{"compound": "hexagonal PdTe", "method": "PBEsol+SOC", "plasma energy [eV]": 5.5, "root mean square Fermi speed [×10⁶ m/s]": 0.59, "states of both spins at Fermi level [per eV per atom]": 0.70, "electron phonon coupling lambda": 0.71, "transport electron phonon coupling": 0.76, "phonon energy below which half of the transport coupling lies [meV]": 9.8, "lab value": "electron–phonon coupling constant 0.7 (polycrystal, by McMillan's formula, McMillan formula from Tc and a Debye temperature of 200 K)"}
{"compound": "Al₃Ir₂Fe", "space_group": "P4/mmm", "method": "MACE-MPA-0 (machine-learned potential)", "remark": "without LO-TO splitting", "top optical phonon [cm-1]": 365}
{"compound": "Ag2HgSnTe2Se2", "space_group": "Fmm2", "system": "holes", "method": "r2SCAN+SOC", "remark": "The undoped crystal's own electrons and holes change the coefficient by 10 μV/K or more up to 10¹⁹ per cm³ at 300 K, up to 10²⁰ at 600 K and up to 10²⁰ at 900 K, and the second set's often at heavier doping and lower temperature too. Those values, of which some even have their sign reversed, hang on the overlap, and on giving electrons and holes the same relaxation time. r2SCAN can close a real gap. HSE06 gives these bands a gap of 0.12 eV", "highest power factor over relaxation time (300 K) [×10¹⁰ W/(m K² s)]": 12, "highest power factor over relaxation time (600 K) [×10¹⁰ W/(m K² s)]": 31, "highest power factor over relaxation time (900 K) [×10¹⁰ W/(m K² s)]": 47}
{"compound": "Zn₃Ca₂Ba", "space_group": "P4/mmm", "method": "DFT-r2SCAN", "nearest neighbours (Ca–Zn) [Å]": 3.12, "nearest neighbours (Ba–Zn) [Å]": 3.54}
{"compound": "SrSn₂Cl₆·5H₂O", "space_group": "C2/c", "method": "r2SCAN+rVV10", "field gradient Vzz (Sr) [×10²¹ V/m²]": 2.35, "field gradient's asymmetry (Sr)": 0.42, "quadrupole coupling size (Sr) [MHz]": 17.3, "highest NQR line (Sr) [MHz]": 2.85, "field gradient Vzz (Sn) [×10²¹ V/m²]": -9.75, "field gradient's asymmetry (Sn)": 0.46}
{"compound": "ZnPt₅As", "space_group": "P4/mmm", "method": "DFT-r2SCAN", "superconducting temperature at other mu star (0.10) [K]": 0.32, "superconducting temperature at other mu star (0.16) [K]": 0.00}
{"compound": "Sn₂Al₂Se₅", "space_group": "C2/m", "method": "r2SCAN+rVV10", "energy above hull [meV/atom]": 134, "cohesive energy [eV/atom]": 3.74, "density [g/cm³]": 4.35, "formation energy with spin-orbit coupling [eV/atom]": -0.630}
{"compound": "TiLi₂Se₃", "space_group": "C2/m", "system": "(131) surface", "method": "r2SCAN+rVV10", "surface ionization energy [eV]": 5.75}
{"compound": "BaBiO₅As", "space_group": "P1̄", "method": "DFT-r2SCAN", "elastic constant (C44) [GPa]": 27.0, "elastic constant (C55) [GPa]": 28.6, "elastic constant (C66) [GPa]": 30.5, "elastic constant (C14) [GPa]": 2.0, "elastic constant (C15) [GPa]": 8.4, "elastic constant (C16) [GPa]": -6.0}
{"compound": "K2CaHgF6", "space_group": "P21/c", "method": "DFT-r2SCAN", "electrons per atom (filled shells, K 3p)": 6.0, "band centre from the valence band top (filled shells, K 3p) [eV]": -10.38, "electrons per atom (filled shells, Hg 5d)": 9.9, "band centre from the valence band top (filled shells, Hg 5d) [eV]": -3.45, "electrons per atom (filled shells, F 2p)": 5.8, "band centre from the valence band top (filled shells, F 2p) [eV]": -1.77}
{"compound": "AlMnSi₂", "space_group": "Cmcm", "method": "DFT-r2SCAN", "net moment [μB/atom]": 0.00}
{"compound": "TiPtGeSi", "space_group": "Pmn2₁", "method": "DFT-PBEsol", "bulk modulus [GPa]": 151}
{"compound": "Ge₄SiC", "space_group": "P3m1", "system": "-3% biaxial strain in the (0001) plane, other dimensions held", "method": "SG4", "theoretical band gap [eV]": 0.00}
{"compound": "HfS2 on PdS2", "method": "r2SCAN+rVV10 with HSE06 band edges", "electron barrier from the lower sheet into the upper [eV]": -0.843}
{"compound": "GaIn₂PAs₂", "space_group": "Cm", "method": "SevenNet-l3i5+D3(BJ) (machine-learned potential)", "volume [Å³/atom]": 25.7}
{"compound": "CsCP", "space_group": "R3m", "method": "LAK", "theoretical band gap [eV]": 3.24}